crystal & symmetry & expt. & functional & volume per atom [Å³ per atom] \\
\hline
UO2(SO4) & P2_1/c, no. 14 & volume 15.08 Å³/atom (diffraction) & HSE06+D3 & 14.5 \\
KYSiSe4 & P2_12_12_1, no. 19 & - & r2SCAN+rVV10 & 27.7 \\